| Element | Electron affinity (kJ/mol) |
|---|---|
| hydrogen | 73 |
| helium | unbound |
| lithium | 60 |
| beryllium | unbound |
| boron | 27 |
| carbon | 122 |
| nitrogen | unbound |
| oxygen | 141 |
| fluorine | 328 |
| neon | unbound |